{"formula": "half-Heusler SnIrNb", "xc": "HSE06 + spin-orbit coupling", "Seebeck coefficient S (undoped, DOS scattering, 900 K) [μV/K]": -684}
{"formula": "YbCs2F5", "sg": "C2/m", "xc": "r²SCAN", "mean atoms-in-molecules (AIM) basin volume for Cs [Å3]": 34.5, "mean atoms-in-molecules (AIM) basin volume for Yb [Å3]": 12.2, "mean atoms-in-molecules (AIM) basin volume for F [Å3]": 16.9}
{"formula": "Pb5S4Se", "sg": "I4/mmm", "xc": "GGA-PBEsol", "volume [A^3/atom]": 26.3}
{"formula": "rhombohedral BaTiO3", "sg": "R3m", "case": "-1.6% uniaxial strain along [1-100]", "xc": "r²SCAN", "cell parameter along the c axis [Å]": 6.994, "theoretical density [g/cc]": 6.004, "mean NN distance [Å]": 2.066, "d_min(O–first shell) [Å]": 1.874, "distance from O to its farthest first-shell neighbor [Å]": 1.945, "mean transverse strain ε_trans [%]": 0.476, "experiment": "unstrained BaTiO3 (P4mm): density 6.02 g/cm³ (300 K); unstrained BaTiO3 (R3m): a = 5.655, c = 6.955 Å (diffraction)"}